First-principles data

tetragonal Cu1 Ir1 Sc2 in P4/mmm
functional: r2SCAN meta-GGA
energy above the convex hull: 35 meV atom⁻¹
cohesion energy: 5.47 eV atom⁻¹
N(E_F): 0.48 per eV per atom
bare Sommerfeld coefficient: 4.52 mJ/(mol K²)
density: 8.55 g cm⁻³
ΔE_f with SOC: -0.697 eV atom⁻¹

cubic Cl6 Cs2 Ni1 Rb1 in Fm-3m
functional: r²SCAN+U+rVV10
energy above the convex hull: 95 meV atom⁻¹
N(E_F): 0.57 per eV per atom
bare Sommerfeld coefficient: 13.4 mJ/(mol K²)
density: 3.40 g cm⁻³

trigonal B1 Bi6 Ti10 in P-31m
functional: r2SCAN meta-GGA
energy above the convex hull: 64 meV atom⁻¹
cohesion energy: 4.19 eV atom⁻¹
N(E_F): 0.64 per eV per atom
bare Sommerfeld coefficient: 25.8 mJ/(mol K²)
density: 8.84 g cm⁻³
ΔE_f with SOC: -0.229 eV atom⁻¹

monoclinic Fe1 Mn5 in C2/m
functional: r2SCAN meta-GGA
energy above the convex hull: 24 meV atom⁻¹
cohesion energy: 3.44 eV atom⁻¹
N(E_F): 0.65 per eV per atom
bare Sommerfeld coefficient: 9.18 mJ/(mol K²)
density: 6.82 g cm⁻³

monoclinic Ag2 Au1 Ca1 in P21/c
functional: r2SCAN meta-GGA
energy above the convex hull: 43 meV atom⁻¹
cohesion energy: 3.20 eV atom⁻¹
N(E_F): 0.32 per eV per atom
bare Sommerfeld coefficient: 3.00 mJ/(mol K²)
density: 8.91 g cm⁻³
ΔE_f with SOC: -0.392 eV atom⁻¹

Ta5NbPt2 in P-4m2
functional: r2SCAN meta-GGA
energy above the convex hull: 0.0 meV atom⁻¹
cohesion energy: 7.66 eV atom⁻¹
N(E_F): 1.12 per eV per atom
bare Sommerfeld coefficient: 21.20 mJ/(mol K²)
density: 16.72 g cm⁻³
ΔE_f with SOC: -0.478 eV atom⁻¹

ε-cobalt monosilicide (CoSi)
functional: r2SCAN meta-GGA
lowest zone-centre optic mode frequency (negative when imaginary): 207.8 1/cm
average linear CTE at 300 K: 8.221 ×10⁻⁶ K⁻¹
overall Grueneisen parameter (T = 300 K): 1.848
constant-pressure heat capacity (Cp) at 300 K: 42.50 J/(mol K)
entropy at 298.15 K: 39.54 J/(mol K)
experimental value: linear thermal expansion coefficient 9.8 10⁻⁶/K (300 K, dilatometry), heat capacity 10.6 cal/(mol K) (293 K), standard entropy 10.2 cal/(mol K) (298 K)

orthorhombic Ba5 Mo1 O15 Ti4 in Cmmm
functional: r²SCAN+U
energy above the convex hull: 5 meV atom⁻¹
N(E_F): 0.03 per eV per atom
bare Sommerfeld coefficient: 1.8 mJ/(mol K²)
density: 6.24 g cm⁻³

orthorhombic Co6 Ti5 Zn1 in Immm
functional: r2SCAN meta-GGA
energy above the convex hull: 2 meV atom⁻¹
cohesion energy: 4.81 eV atom⁻¹
N(E_F): 0.33 per eV per atom
bare Sommerfeld coefficient: 9.4 mJ/(mol K²)
density: 7.03 g cm⁻³

Y3RhIr2Sn3 in P-62m
functional: r2SCAN meta-GGA
energy above the convex hull: 0.0 meV atom⁻¹
cohesion energy: 5.58 eV atom⁻¹
N(E_F): 0.50 per eV per atom
bare Sommerfeld coefficient: 10.62 mJ/(mol K²)
density: 9.77 g cm⁻³
ΔE_f with SOC: -0.922 eV atom⁻¹

hexagonal B1 Fe6 Ge2 in P-62m
functional: r2SCAN meta-GGA
energy above the convex hull: 22 meV atom⁻¹
cohesion energy: 4.76 eV atom⁻¹
N(E_F): 0.51 per eV per atom
bare Sommerfeld coefficient: 10.80 mJ/(mol K²)
density: 7.97 g cm⁻³

tetragonal Ge4 Pd1 Sc5 in P4/mmm
functional: PBEsol+DMFT
electronic heat capacity coefficient: 17.56 mJ/(mol K²)

cubic Hf1 N4 Ti3 in Pm-3m
functional: r²SCAN, harmonic, at constant volume
molar heat capacity at constant volume at 298 K (harmonic, r²SCAN): 152.0 J/(mol K)

monoclinic C1 Ge2 Mn2 Th2 in C2/m
functional: r2SCAN meta-GGA
energy above the convex hull: 17 meV atom⁻¹
cohesion energy: 5.42 eV atom⁻¹
N(E_F): 0.37 per eV per atom
bare Sommerfeld coefficient: 6.16 mJ/(mol K²)
density: 9.15 g cm⁻³
ΔE_f with SOC: -0.604 eV atom⁻¹

rhombohedral Ag2 Np3 S8 Tl1 in R3m
functional: r²SCAN+rVV10
energy above the convex hull: 97 meV atom⁻¹
cohesion energy: 4.62 eV atom⁻¹
N(E_F): 0.22 per eV per atom
bare Sommerfeld coefficient: 7.3 mJ/(mol K²)
density: 6.65 g cm⁻³
ΔE_f with SOC: -1.176 eV atom⁻¹

trigonal Co1 Mn1 in P-3m1
functional: PBEsol+DMFT
electronic heat capacity coefficient: 12.320 mJ/(mol K²)